1. Cu2LaCaO5 (space group #123): DFT-r2SCAN (remark: The state that began with all its spins parallel has lost its moments, and lies 54 meV per spin above this order in r2SCAN, which is far less than parallel spins do in the model. So its spins don't follow the model, and none of these values can be relied on) mean local plus induced spin moment per Cu atom 0.85 μB
2. half-Heusler PdYSb: DFT-PBEsol softest optical mode frequency at q = 0 (negative if unstable) 149.6 cm-1, directionally averaged lattice thermal conductivity κL at 300 K 8.276 W/mK, lattice thermal conductivity (κxx + κyy + κzz)/3 at 300 K with one isotope per element 8.480 W/mK [experiment: thermal conductivity = 2.4 W/(m K) (300 K, lattice part)]
3. In4TlS5Br (space group #11): DFT-r2SCAN volume 25.0 Å³ per atom
4. zinc-blende cadmium sulfide: DFT-r2SCAN volume 25.4 Å³ per atom [experiment: volume = 24.81 Å³/atom (diffraction)]
5. AuLi2NaO2 (space group #58): r2SCAN shifted to the HSE06 gap with spin–orbit coupling refractive index in the long-wavelength limit 2.09, electronic part of the relative permittivity (εel) 4.36, refractive index at 589 nm 2.18, Δn(λ → ∞) 0.161, birefringence Δn at 589 nm 0.237, Abbe number 15
6. Ga3InS4 (space group #156): r2SCAN+rVV10 enthalpy of formation -0.73 eV per atom
7. Al2Pt2Ti (space group #59): DFT-r2SCAN volume 16.6 Å³ per atom
8. MgSrGe (space group #62), at 600 K: DFT-r2SCAN median mean free path of heat carriers 11 nm, median speed of heat-carrying phonons 2.6 km s⁻¹, thermal-conductivity-weighted median phonon lifetime 4.4 ps
9. BiCsN (space group #12), -1% biaxial strain in the (010) plane: DFT-r2SCAN volume 37.5 Å³ per atom
10. Y6As3P2Se (space group #12): DFT-r2SCAN elastic tensor component C46 -8.8 GPa
11. AuYGe (space group #186): DFT-r2SCAN number of 4p electrons per germanium atom in filled states 3.3, germanium 4p band centre (filled states only, Fermi level at zero) -3.66 eV
12. Bi4GaSr4 (space group #137): r2SCAN+rVV10 magnitude of the Ga quadrupole coupling constant 2.22 MHz, highest nuclear quadrupole resonance frequency of gallium 1.11 MHz, Vzz(Bi) 54.7 ×10²¹ V/m², electric field gradient asymmetry η at the bismuth nucleus 0.09, magnitude of the Bi quadrupole coupling constant 558 MHz, highest nuclear quadrupole resonance frequency of bismuth 92.9 MHz
13. In2GeTe (space group #115): DFT-HSE06 calculated band gap 0.50 eV
14. Rh4Hf3Sc (space group #47): DFT-r2SCAN volume-normalised absorption cross-section of a small spherical particle in water over 400–700 nm 20 μm²/μm³, volume-normalised absorption cross-section of a small spherical particle in water over 700–1350 nm 6.7 μm²/μm³
15. In3S4 (space group #156): DFT-PBEsol volume 22.7 Å³ per atom [experiment: In3S4 (Fd-3m): volume = 22.02 Å³/atom (diffraction)]
16. Rh17CrV36C18 (space group #187), no spin: DFT-r2SCAN volume 11.3 Å³ per atom